PET-OMAD-S (machine-learned potential) predicts that Ti3Ga [Pmmn] has a volume of 16 Å³/atom. Experiment gives Ti3Ga (P63/mmc) a volume of 16.54 Å³/atom (diffraction).

DFT (r2SCAN) predicts that As₄TiZr₃ [P3m1] (at 7.5 GPa) has a ΔV/V0 of -5.245 %.

r²SCAN+rVV10 predicts that Br₄HgLiRb [P2₁/m] has a minimum lithium–bromine bond distance d_min of 2.47 Å, a minimum mercury–bromine bond distance d_min of 2.54 Å and a minimum rubidium–bromine bond distance d_min of 3.41 Å.

DFT-PBEsol predicts that Co₃NbTi₂ [Amm2] has a total magnetic moment per atom of 0.4 Bohr magnetons per atom.

r²SCAN+rVV10 predicts that TlNiS [P21/c] has an optical absorption per unit volume of a small spherical particle in water between 400 and 700 nm of 17 μm²/μm³ and an optical absorption per unit volume of a small spherical particle in water between 700 and 1350 nm of 5.0 μm²/μm³.

DFT (LDA) gives AsAuLa [P3m1] an electronic density of states near the Fermi level (within about 0.2 eV) of 0.652 states/eV per atom and an average electron speed at the Fermi level of 3.674 10⁵ m/s.

r²SCAN+rVV10 predicts that a neutral Se antisite on the Te site (next to 2 Mo and 1 W) in a sheet of Mo₂Se₃Te₃W (27-atom simulation cell) has a computed largest spacing between adjacent energy levels near the Fermi level of 1.405 eV and a computed HOMO-LUMO energy gap ΔEHL of 1.405 eV.

DFT (r2SCAN) gives BaCuIn₄ [Pmma] an unscreened plasma frequency of 4.16 eV, a root-mean-square Fermi velocity of 7.44 ×10⁵ m/s, a bulk resistivity × electron mean free path of 22.5 ×10⁻¹⁶ Ω m², a smallest principal plasma frequency of 2.79 eV, a max. plasma freq. of 4.92 eV and a ρ0λ along the best axis of 17.1 ×10⁻¹⁶ Ω m².

MS-B86bl predicts that Ga₂SbSe [P4/mmm] (remark: doubtful) has an average electron speed at the Fermi level of 9.381 10⁵ m/s.

DFT (r2SCAN) gives In₂Pd₃Ti₂ [R3̄m] a number of electrons in occupied 3d states per Ti atom of 2.7, a mean energy of the filled titanium 3d states measured from the Fermi level of -2.18 eV, a number of electrons in occupied 4d states per Pd atom of 9.2, a mean energy of the filled palladium 4d states measured from the Fermi level of -4.00 eV, a number of electrons in occupied 5s states per In atom of 1.1 and a mean energy of the filled indium 5s states measured from the Fermi level of -6.24 eV.

optB88-vdW gives Cl substituting for Te (site 1 of 4) in Pt5PdTe12 [C2/m] (1 in 24) an electronic density of states near the Fermi level (within about 0.4 eV) of 0.394 states/eV per atom.

a Pourbaix diagram (r²SCAN, with tabulated energies of ions and oxides) predicts that Al₈Nb₃Ti [P4/mmm] (pH: 7) has a Gibbs free energy relative to the stable Pourbaix phases at 0 V and pH 7 of 3.74 eV per atom, a dissolved plus gaseous atom fraction on an O- and H-free basis (pH = 7, E = 0 V) of 0.00 % and a Pilling–Bedworth ratio for the O-containing solids formed at pH 7 and 0 V of 2.5.

DFT (r2SCAN) predicts that IrLa₄Pt [C2/c] has a volume of 32 Å³/atom.

hybrid DFT (HSE06) predicts that LiO₈Pa₃ [Pm3̄m] has a formation energy of -3.6 eV per atom.

r²SCAN with HSE06 band edges gives F replacing O in Li₃NbO₄ [P2/c] (4g site at (0.26, 0.14, 0.02)) an unpaired-electron count n_unp at a net charge of +1 of 0.00, an unpaired-electron count n_unp at a net charge of 0 of 1 and an unpaired-electron count n_unp at a net charge of -1 of 0.00.

DFT (r2SCAN) predicts that BaCF [C2/m] has an elastic stiffness C46 of 9.0 GPa.

DFT (r2SCAN) gives Al₅Ga₃ [Fmmm] a number of electrons in occupied 4s states per Ga atom of 1.2, a mean energy of the filled gallium 4s states measured from the Fermi level of -5.73 eV, a number of electrons in occupied 4p states per Ga atom of 2.1, a mean energy of the filled gallium 4p states measured from the Fermi level of -4.50 eV, a number of electrons in occupied 3p states per Al atom of 1.9 and a mean energy of the filled aluminum 3p states measured from the Fermi level of -4.77 eV.

DFT (r2SCAN) predicts that Cs2AuF6 [C2/m] has an energy above the convex hull of 0.0 meV/atom, a cohesive energy (E_coh) of 3.20 eV per atom, a ρ of 5.55 g/cc and an E_form (SOC) of -2.104 eV per atom.

r²SCAN+rVV10 predicts that Br₅Pr₂ [P2₁/m] has a number of electrons in occupied 5d states per Pr atom of 1.9, a number of electrons in occupied 4p states per Br atom of 5.3 and a centroid of the occupied Br 4p PDOS (E_VBM = 0) of -4.33 eV.

PET-OMat-S (machine-learned potential) gives BaSrUNiO6 [F-43m] a volume of 15 Å³/atom.

DFT (r2SCAN) predicts that Al₂Hf₃Zr [Fmm2] has an optical absorption per unit volume of a small spherical particle in water between 400 and 700 nm of 16 μm²/μm³ and an optical absorption per unit volume of a small spherical particle in water between 700 and 1350 nm of 6.8 μm²/μm³.

r²SCAN+rVV10 gives P63/mmc MoS2(0001) on R-3m Bi2Se3(0001) a work per unit area to separate the interface into two free surfaces of 0.270 J m⁻², a smallest cross-interface atomic separation of 3.36 Å and an interfacial dipole of 0.0138 eV.

DFT-PBEsol predicts that Mg2C3 [Pnnm] (-2.4% biaxial strain in the (001) plane) has a lowest zone-centre optic mode frequency (negative when imaginary) of 97.47 cm-1, a direction-averaged optical dielectric constant of 5.631 and a long-wavelength index of refraction (isotropic average) of 2.373.

r²SCAN+rVV10 gives P₂PdSn₄ [P2/m] an elastic stiffness C11 of 130 GPa, an elastic stiffness C12 of 36.7 GPa, an elastic stiffness C13 of 43.7 GPa, an elastic stiffness C22 of 105 GPa, an elastic stiffness C23 of 62.9 GPa and an elastic stiffness C33 of 116 GPa.